Calculated properties

According to PBE, monoclinic Ca3MgCo2Ni6 (space group #6) has a largest local moment of 1.44 μ_B, a μ_0M_s of 0.28 T, an unsigned degree of spin polarisation at EF of 49 % and an energy gain of the FM state over the most stable alternative spin configuration of 33 meV per magnetic atom. At the r2SCAN level, orthorhombic ZrFeP (space group #62) shows a largest local moment of 2.31 μ_B, a μ_0M_s of 0.00 T, an unsigned degree of spin polarisation at EF of 0.0 % and an energy gain of the FM state over the most stable alternative spin configuration of -73 meV per magnetic atom. In experiments on Eu3SiO5 (P4/ncc), the saturation moment per atom is 2.23 μB (0 K). According to r2SCAN, tetragonal Eu3SiO5 (space group #140) has a largest local moment of 6.84 μ_B, a μ_0M_s of 1.97 T and an energy gain of the FM state over the most stable alternative spin configuration of 8 meV per magnetic atom. At the r2SCAN level, monoclinic NaCuFe2Se4 (space group #8) shows a largest local moment of 3.41 μ_B, a μ_0M_s of 0.00 T and an energy gain of the FM state over the most stable alternative spin configuration of -397.3 meV per magnetic atom. According to HSE06, NaFeIr2O8 (space group P2/c) has a largest local moment of 3.97 μ_B and a μ_0M_s of 0.00 T. Experimentally, RbMnP (P4/nmm) has an ordered moment of 3.87 μB (powder, for Mn, 12.5 K, neutron diffraction). According to r2SCAN+rVV10, RbMnP (space group P4/nmm) has a largest local moment of 3.91 μ_B, a μ_0M_s of 0.00 T and an energy gain of the FM state over the most stable alternative spin configuration of -440 meV per magnetic atom. At the r2SCAN+U level, tetragonal NaBiFe2O5 (space group #123) shows a largest local moment of 3.71 μ_B, a μ_0M_s of 0.00 T and an energy gain of the FM state over the most stable alternative spin configuration of -303 meV per magnetic atom. According to r2SCAN, rhombohedral Ti2Co3Sn2 (space group #166) (remark: the magnetic order is undecided) has a largest local moment of 1.27 μ_B, a μ_0M_s of 0.12 T, an unsigned degree of spin polarisation at EF of 64 % and an energy gain of the FM state over the most stable alternative spin configuration of 0.0 meV per magnetic atom. At the r2SCAN level, monoclinic AgTiF6 (space group #5) (remark: the magnetic order is undecided) shows a largest local moment of 0.52 μ_B, a μ_0M_s of 0.10 T and an energy gain of the FM state over the most stable alternative spin configuration of 0.0 meV per magnetic atom. At the PBE level, triclinic GdY2ScO6 (space group #2) shows a largest local moment of 6.78 μ_B, a μ_0M_s of 0.00 T and an energy gain of the FM state over the most stable alternative spin configuration of -4 meV per magnetic atom. According to PBE, cubic LiMnNiSn (space group #216) has a largest local moment of 3.64 μ_B, a μ_0M_s of 0.81 T, an unsigned degree of spin polarisation at EF of 100 % and an energy gain of the FM state over the most stable alternative spin configuration of 171 meV per magnetic atom. At the r2SCAN level, tetragonal Ba2Cu3O4Br2 (space group #139) shows a largest local moment of 0.62 μ_B and an unsigned degree of spin polarisation at EF of 50 %. At the r2SCAN level, tetragonal IrVO4 (space group #113) shows a largest local moment of 0.44 μ_B, a μ_0M_s of 0.00 T, an unsigned degree of spin polarisation at EF of 97 % and an energy gain of the FM state over the most stable alternative spin configuration of -31.9 meV per magnetic atom. At the r2SCAN+U level, cubic KNiBO3 (space group #198) shows a largest local moment of 1.69 μ_B, a μ_0M_s of 0.00 T and an energy gain of the FM state over the most stable alternative spin configuration of -65 meV per magnetic atom. At the r2SCAN+U level, triclinic NiMoO3 (space group #2) (remark: the magnetic order is undecided) shows a largest local moment of 1.66 μ_B and a μ_0M_s of 0.00 T. As measured, CrPt3 (Cu3Au type, Pm-3m) has a saturation moment per atom of 0.545 μB (0 K, ordered state). As measured, CrPt3 (Pm-3m) has an ordered moment of 2.22 μB (for Cr, 300 K, ordered alloy). According to r2SCAN, CrPt3 (space group P63/mmc) has a largest local moment of 3.19 μ_B, a μ_0M_s of 0.00 T, an unsigned degree of spin polarisation at EF of 0.0 % and an energy gain of the FM state over the most stable alternative spin configuration of -53 meV per magnetic atom. According to PBE, L12 VPd3 has a largest local moment of 1.57 μ_B, a μ_0M_s of 0.00 T, an unsigned degree of spin polarisation at EF of 0.0 % and an energy gain of the FM state over the most stable alternative spin configuration of -28 meV per magnetic atom. According to r2SCAN, monoclinic Ti3Se4 (space group #12) (remark: the magnetic order is undecided) has a largest local moment of 0.77 μ_B, a μ_0M_s of 0.00 T and an unsigned degree of spin polarisation at EF of 0.0 %. At the r2SCAN+U level, trigonal K2BaMnV2O8 (space group #164) (remark: the magnetic order is undecided) shows a largest local moment of 4.23 μ_B, a μ_0M_s of 0.28 T and an energy gain of the FM state over the most stable alternative spin configuration of 0.0 meV per magnetic atom. At the r2SCAN level, monoclinic CsCr5S8 (space group #12) shows a largest local moment of 2.75 μ_B, a μ_0M_s of 0.00 T and an energy gain of the FM state over the most stable alternative spin configuration of -13 meV per magnetic atom. At the r2SCAN+rVV10 level, monoclinic Mn4Rh5Sb (space group #12) shows a largest local moment of 3.89 μ_B, a μ_0M_s of 1.47 T, an unsigned degree of spin polarisation at EF of 53 % and an energy gain of the FM state over the most stable alternative spin configuration of 26 meV per magnetic atom. In experiments on Ca2Fe2O5 (Pnma), the ordered moment is 4.5 μB (for Fe, 4.2 K). At the r2SCAN+rVV10 level, orthorhombic dicalcium ferrite (space group #46) shows a largest local moment of 3.72 μ_B, a μ_0M_s of 0.00 T and an energy gain of the FM state over the most stable alternative spin configuration of -304 meV per magnetic atom. Measurements on Ba2FeMoO6 (Fm-3m) find an ordered moment of 4.1 μB (for Fe, 10 K, neutron powder diffraction) and a saturation moment per atom of 0.372 μB (polycrystal, 10 K, SQUID magnetometry). According to PBE, double perovskite Ba2FeMoO6 (space group Fm-3m) has a largest local moment of 3.55 μ_B, a μ_0M_s of 0.35 T, an unsigned degree of spin polarisation at EF of 100 % and an energy gain of the FM state over the most stable alternative spin configuration of 80 meV per magnetic atom. At the r2SCAN level, Ta3FeH8 (space group Pm-3m) shows a largest local moment of 2.13 μ_B, a μ_0M_s of 0.23 T, an unsigned degree of spin polarisation at EF of 26 % and an energy gain of the FM state over the most stable alternative spin configuration of 44 meV per magnetic atom.